Computed values

crystal & symmetry & system & functional & result & experiment \\
\hline
As2YbZn2(10-10) slab & P-3m1, #164 & terminated by half a plane of ZnAs, with Yb beneath & DFT (r2SCAN) & workfunction 4.0 eV & - \\
InPtY & P-62m, #189 & - & DFT (r2SCAN) & electric field gradient (EFG) Vzz at yttrium nuclei 3.03 ×10²¹ V/m²; η of the EFG at Y 0.22; electric field gradient (EFG) Vzz at indium nuclei -3.35 ×10²¹ V/m²; η of the EFG at In 0.95; absolute value of the nuclear quadrupole coupling constant of indium 62.5 MHz; position of the highest-frequency peak in the indium NQR spectrum 9.60 MHz & - \\
AlAsO4 & Cmcm & - & DFT (r2SCAN) & formation energy from the elements -2.1 eV atom⁻¹ & AlAsO4 (P3121): formation enthalpy = -1431.1 kJ/mol (298.15 K) \\
As4H3KO12 & P1, #1 & - & DFT (r2SCAN) & electric field gradient (EFG) Vzz at potassium nuclei -1.19 ×10²¹ V/m²; η of the EFG at K 0.87; absolute value of the nuclear quadrupole coupling constant of potassium 1.74 MHz; position of the highest-frequency peak in the potassium NQR spectrum 0.973 MHz & - \\
PtN2 & Pa-3 & - & DFT (r2SCAN) & bulk modulus B 321 GPa & bulk modulus = 354 GPa (X-ray equation of state) \\
hexagonal CaP(10-10) deposited on zircon-type HfSiO4(101) & - & - & r²SCAN+rVV10 & work per unit area to separate the interface into two free surfaces 1.86 J m⁻²; shortest interfacial contact distance 2.22 angstrom; interface dipole Δ 0.39 eV & - \\
Be3Sb2SiTe2 & P-4m2, #115 & temperature: 300, mass of: Si, mass: 72.6 & Boltzmann equation in r²SCAN+rVV10, with Si's mass set to 72.6 & κl,avg (300 K, BTE, r2SCAN, mass of one element modified) 41.45 W/mK; r2SCAN Boltzmann-transport lattice thermal conductivity κl along the best-conducting direction at room temperature after mass substitution on one element 46.96 W/mK; lattice thermal conductivity along the least conductive direction at room temperature (BTE, r2SCAN, one element's atomic mass modified) 30.43 W/mK; r2SCAN-BTE phonon thermal conductivity anisotropy factor (highest/lowest direction) at room temperature after changing the atomic mass of one element 1.54; orientationally averaged lattice thermal conductivity κl at room temperature with monoisotopic elements and mass substitution on one species (Peierls–Boltzmann equation, r2SCAN) 49.41 W/mK; mean phonon Γ/ω at room temperature (r2SCAN BTE, atomic mass of one species altered) 0.31 % & - \\
As2TeY3(110) slab & I4/mmm, #139 & - & DFT (r2SCAN) & surface energy per unit area 0.6 J m⁻² & - \\